Simulation summary

In2BaO4 [P21/c], on the r2SCAN structure; PBE0; theoretical VBM–CBM gap: 3.40 eV [experimental value: band gap = 2.8 eV (monoclinic, powder, diffuse reflectance)]
Cu2TiN2 [P-3m1]; PBEsol; B0: 199 GPa
SbI2Cl [Imm2]; r2SCAN+rVV10; first-neighbor distance r(Sb–Cl): 2.40 Å; first-neighbor distance r(Sb–I): 3.03 Å
bismuth(01-12) (R-3m) on a barium zirconate (100) (Pm-3m) substrate; r2SCAN+rVV10 with HSE06 band edges (remark: this method failed a lab check: a barrier's change between two metals on one substrate); electron barrier height: 2.14 eV; hole barrier height: 2.54 eV
amorphous 66.7HfO2–33.3Ta2O5 (mol%); r2SCAN+rVV10 (remark: a learned potential made the glass); harmonic vibrational heat capacity per unit mass at 500 K: 0.332 J g⁻¹ K⁻¹; harmonic vibrational heat capacity per unit mass at 600 K: 0.344 J g⁻¹ K⁻¹
Au2La2Ge3 [Cmcm]; r2SCAN; reflectance (λ = 450 nm): 51 %; reflectance (λ = 550 nm): 51 %; reflectance (λ = 633 nm): 54 %; reflectance (λ = 650 nm): 55 %
WCuCa2O6 [P21/c]; HSE06; largest sphere-integrated Cu moment magnitude: 0.77 Bohr magnetons
HfPt2Zn [P4/mmm]; PBEsol; E_f: -0.73 eV per atom
SnHfS2 [R-3m]; r2SCAN; first-neighbor distance r(Hf–S): 2.54 Å; first-neighbor distance r(Sn–S): 2.87 Å
GaSrGe [P63/mmc]; r2SCAN; phonon cutoff energy: 30 meV
cotunnite-type MnF2 [Pnma], (001) surface, 10.3 Å film; PBEsol (remark: not the ground state; doubtful: the cells may differ in a second way, such as a distortion that only some of them made, so their differences needn't come from the stated change); CBM depth below vacuum: 3.76 eV
BiScCl6 [R-3]; PET-OMat-S+D3(BJ) (machine-learned potential); lowest q = 0 optical phonon frequency ν_opt (minus sign if imaginary): 62.12 cm⁻¹
Ta2Ti2C3 [C2/m]; r2SCAN; unscreened free-carrier plasma energy ħω_p: 3.44 eV; smallest principal value of unscreened ħω_p: 2.91 eV; lowest volume plasmon energy Ep: 22.86 eV; total solar absorptance of an opaque surface: 46 %; visible light transmittance of a 10 nm film: 24 %; hyperbolic bandwidth: 0.00 eV
Rb2GeBr2F4 [I4/mmm]; r2SCAN+rVV10; basal-plane hole effective mass: 7.5 m_0; c-axis hole effective mass: 3.5 m_0
InScBa2S5 [Cmc21], at 300 K; r2SCAN+rVV10; κ_lat (a axis): 3.3 W/(m·K); lattice thermal conductivity along the b axis: 1.3 W/(m·K); lattice thermal conductivity along [001]: 1.9 W/(m·K)
Zn2ZrAg [P4/mmm]; PET-MAD-S 1.6 (machine-learned potential); E_f: -0.20 eV per atom